{"compound": "Ba2Ca(BO3)2", "space_group": "No. 12", "system": "electron carriers", "method": "r²SCAN + spin-orbit coupling", "Seebeck coefficient S at T = 300 K and doping concentration 1e+18 cm⁻³ [uV/K]": -475, "Seebeck coefficient S at T = 300 K and doping concentration 1e+19 cm⁻³ [uV/K]": -280, "Seebeck coefficient S at T = 300 K and doping concentration 1e+20 cm⁻³ [uV/K]": -111, "Seebeck coefficient S at T = 300 K and doping concentration 1e+21 cm⁻³ [uV/K]": -28}
{"compound": "lithium tantalum niobium oxide (Li4TaNb3O12)", "space_group": "No. 146", "method": "r2SCAN", "lattice mismatch strain on 4H-SiC(0001) (best symmetry-preserving match) [%]": 3.8, "minimum matching area on 4H-SiC(0001) within 2% lattice mismatch [Å²]": 156, "epitaxial strain on 4H-SiC(0001) at the optimal symmetry-conserving simple lattice match [%]": 3.8, "misfit strain for the best simple match to 4H-SiC(0001) [%]": 3.8}
{"compound": "intermetallic La2PdCuZn4", "space_group": "No. 38", "method": "r2SCAN", "volume [Å³ per atom]": 19}
{"compound": "Rh2PdSi", "space_group": "P4/mmm", "method": "r2SCAN", "R(450 nm) [%]": 56, "R(550 nm) [%]": 60, "R(633 nm) [%]": 64, "R(650 nm) [%]": 65}
{"compound": "(1 1 4)-oriented AgCuZnGeTe4 surface", "space_group": "No. 82", "method": "r²SCAN+rVV10", "γ_surf [J/m^2]": 0.5}
{"compound": "sodium terbium selenide (NaTbSe2)", "space_group": "No. 166", "system": "600 K", "method": "r²SCAN+rVV10", "median heat-carrier MFP [nm]": 9.1, "median group velocity of heat-carrying phonons [km/s]": 1.8, "median τ of heat-carrying phonons [ps]": 5.3}
{"compound": "BaGaSbS4", "space_group": "No. 11", "method": "r²SCAN+rVV10", "average net Bader charge per Ba atom [e]": 1.55, "average net Bader charge per Ga atom [e]": 1.30, "average net Bader charge per Sb atom [e]": 1.30, "average net Bader charge per S atom [e]": -1.04}
{"compound": "perovskite calcium iridate", "method": "r2SCAN", "B/G": 2.72, "v_l [km/s]": 5.96, "S-wave velocity V_S [km/s]": 2.96, "average speed of sound [km/s]": 3.32, "Debye temperature θ_D [K]": 439, "glass limit of κ_lat [W m-1 K-1]": 1.3, "experiment": "CaIrO3 (Cmcm): Debye temperature = 433 K (polycrystal, calorimetric, Cp/T against T^2 below 14 K)"}
{"compound": "B2 IrAl", "space_group": "Pm-3m", "system": "-2.25% uniaxial strain along [001]", "method": "PET-OMat-S (machine-learned potential)", "remark": "without LO-TO splitting", "highest optical phonon frequency at Γ [cm^-1]": 285}
{"compound": "Y0.5La0.5LuO3/Pb0.5Ba0.5TiO3 interface, coherently strained to (001)-oriented PbSnO3", "method": "a dielectric-dependent hybrid + spin-orbit coupling", "remark": "this method failed a lab check: barrier for electrons", "CBO (second layer relative to the first layer) [eV]": -3.516}
{"compound": "niobium diselenide", "space_group": "No. 194", "system": "-1% biaxial strain parallel to (0001)", "method": "GFN1-xTB (tight binding)", "average DOS within approximately ±0.4 eV of the Fermi level [states/eV per atom]": 0.985, "strain energy [meV atom⁻¹]": 1.017, "mean biaxial stress (tension positive) [GPa]": -1.096}
{"compound": "magnesium titanium nickel antimonide (MgTiNi2Sb2)", "space_group": "No. 122", "method": "r2SCAN", "maximum longitudinal piezoelectric stress coefficient [C m⁻²]": 0.18, "max. longitudinal piezo coefficient d [pC/N]": 1.2, "maximum piezoelectric strain constant in shear [pC/N]": 2.2, "magnitude of the hydrostatic piezoelectric coefficient d_h [pC/N]": 0.0, "effective g_33 along the optimum direction [mV m/N]": 5.4, "highest electromechanical coupling constant K² (thickness mode) [%]": 0.1}